OFR2 run on zinc cyanamide (space group R-3m, #166) finished: atomic volume = 11 A^3/atom [lab value: ZnCN2 (I-42d): volume 13.16 Å³/atom (293 K, diffraction)]